## rutile iridium dioxide, pressure: 1.5 GPa
r2SCAN results
atomic volume: 11 Å³/atom
experiment: IrO2 (P42/mnm) at ambient pressure: volume = 10.68 Å³/atom (diffraction)